- hexagonal CsRbSn2Bi2 in P-6m2, hexagonal: r2SCAN+rVV10 mean atomic volume 41 Å³/atom
- 211 MAX phase Nb2AlC: r2SCAN mean atomic volume 15 Å³/atom
- tetragonal BaRhH2 in P4/mmm, tetragonal: r2SCAN+rVV10 mean atomic volume 14 Å³/atom
- AlZrTe in Cmcm: PBE mean atomic volume 27 Å³/atom
- CuPt-ordered GaAlAs2 in R3m, rhombohedral: PBE+D3(BJ) mean atomic volume 23 Å³/atom
- cubic Ba2LaPaO6 in Fm-3m, cubic: r2SCAN mean atomic volume 19 Å³/atom
- AlN (aluminium nitride), at 4 GPa: MEAM (force field) mean atomic volume 10 Å³/atom [observed: AlN (P63mc) at ambient pressure: volume = 10.43 Å³/atom (diffraction)]
- trigonal SiC (carborundum) in P3m1, trigonal, uniaxial [1-100] strain of -1%: PBEsol mean atomic volume 11 Å³/atom [observed: unstrained SiC (24-layer polytype, R3m): volume = 10.37 Å³/atom (diffraction)]
- orthorhombic CaBrCl (calcium bromide chloride) in Pmn2_1, orthorhombic: r2SCAN+rVV10 mean atomic volume 30 Å³/atom
- rhombohedral Al3VO6 in R32, rhombohedral: PBE mean atomic volume 9 Å³/atom
- FeRhPdSn in I-4m2: r2SCAN mean atomic volume 15 Å³/atom
- La2AlGe2 in Cmcm: r2SCAN mean atomic volume 25 Å³/atom
- monoclinic ZrSe3 (zirconium triselenide) in P2_1/m, monoclinic: r2SCAN+rVV10 mean atomic volume 24 Å³/atom [observed: volume = 23.74 Å³/atom (diffraction)]
- rhombohedral NaYTe2 in R-3m, rhombohedral: HSE06 mean atomic volume 32 Å³/atom
- tetragonal LiAgFe2Te4 in I-42m, tetragonal: r2SCAN+rVV10 mean atomic volume 29 Å³/atom
- monoclinic Te3Cl2 (tritellurium dichloride) in P2_1/c, monoclinic: r2SCAN+rVV10 mean atomic volume 31 Å³/atom [observed: volume = 30.26 Å³/atom (diffraction)]
- monoclinic Ni2Mn5VO12 in C2/m, monoclinic: PBE+U mean atomic volume 10 Å³/atom
- cubic CsKO in F-43m, cubic: r2SCAN+rVV10 mean atomic volume 25 Å³/atom
- tetragonal LaGaSi in I4_1md, tetragonal: PBE mean atomic volume 23 Å³/atom
- tetragonal YbVO4 (ytterbium vanadate) in P4/nbm, tetragonal: r2SCAN mean atomic volume 11 Å³/atom [observed: YbVO4 (I41/amd): volume = 12.87 Å³/atom (diffraction)]
- tetragonal LiY2Si2 in P4/mbm, tetragonal: PBEsol mean atomic volume 21 Å³/atom
- NaTl-type LiZn in Fd-3m: optB88-vdW mean atomic volume 14 Å³/atom [observed: volume = 15.14 Å³/atom (diffraction)]
- YTiZr2 in P3m1, -1.5% biaxial strain in the (0001) plane: PET-OMAD-S (machine-learned potential) mean atomic volume 22 Å³/atom
- ScB2C2 in Pbcn: r2SCAN mean atomic volume 10 Å³/atom
- WSeTe in R3m: PBE+D3(BJ) mean atomic volume 22 Å³/atom
- orthorhombic HgCdTe2 in Cmmm, orthorhombic: r2SCAN+rVV10 mean atomic volume 37 Å³/atom
- trigonal SrGaGeH in P3m1, trigonal: LDA mean atomic volume 18 Å³/atom
- AlSb (aluminium antimonide), (110) biaxial strain, ε = +1.5%: PET-MAD-S 1.6 (machine-learned potential) mean atomic volume 30 Å³/atom [observed: unstrained AlSb (F-43m): volume = 28.86 Å³/atom (diffraction)]
- rock-salt NaCl in Fm-3m, at 2 GPa: PBE mean atomic volume 21 Å³/atom [observed: NaCl (Fm-3m) at ambient pressure: volume = 22.42 Å³/atom (295 K, diffraction)]
- Zr3TiSb2 in P-4m2: r2SCAN mean atomic volume 22 Å³/atom
- orthorhombic La3AsS3 in P222_1, orthorhombic: r2SCAN+rVV10 mean atomic volume 25 Å³/atom
- vacancy-ordered double perovskite Cs2SnBr6 in Fm-3m: PET-OMat-S (machine-learned potential) mean atomic volume 40 Å³/atom